Simulation summary

When Sm on Sr's site in SrSiN2 [P21/c] is calculated with r2SCAN with HSE06 band edges (remark: 4f levels left out), the transition level above valence band (+1/0) is 3.10 eV, the transition level below conduction band (+1/0) is 0.97 eV, the transition level above valence band (0/-1) is 3.95 eV and the transition level below conduction band (0/-1) is 0.13 eV.
When Sr2GaIrO6 [C2/m] is calculated with DFT-HSE06, the calculated least direct gap is 1.25 eV.
We ran evGW@r2SCAN on Be2CdSSe2 [Cmc21] (on the lattice of Be2ZnSSe2) and found that its calculated smallest direct gap is 4.566 eV.
When K2NpRh2S6 [C2/m] is calculated with DFT-HSE06, the calculated least direct gap is 2.25 eV.
We ran r2SCAN+rVV10 with HSE06 band edges on tetragonal NbIr (101) on top of cubic CdO (100) (remark: this method failed a lab check: a barrier's change between two metals on one substrate) and found that its electron barrier is -1.26 eV and its hole barrier is 2.13 eV.
We ran DFT-HSE06 on K2NiSe2 [Immm] and found that its calculated band gap is 2.02 eV.
When Ba2GaGe3Pt4 [P-4m2] is calculated with DFT-r2SCAN, the electrons per atom (filled shells, Ga 4p) is 2.1, the band centre from the Fermi level (filled shells, Ga 4p) is -3.51 eV, the electrons per atom (filled shells, Ge 4s) is 1.6, the band centre from the Fermi level (filled shells, Ge 4s) is -8.72 eV, the electrons per atom (filled shells, Ge 4p) is 3.0 and the band centre from the Fermi level (filled shells, Ge 4p) is -3.46 eV.
We ran optB88-vdW on silver indium ditelluride [Pmn21] and found that its formation energy is -0.20 eV/atom. In experiments on AgInTe2 (I-42d), the formation enthalpy is -115.1 kJ/mol (powder, 298 K, solid-state EMF at 420-489 K).